Simulation summary

Measurements on Rb2CrCl4 (I4/mmm) find a volume of 29.78 Å³/atom (diffraction).
Q: What does DFT (PBE) give for rubidium tetrachlorochromate(II) (Rb$_2$CrCl$_4$) (space group Cmce, No. 64)?
A: The volume is 30.2 Å³/atom.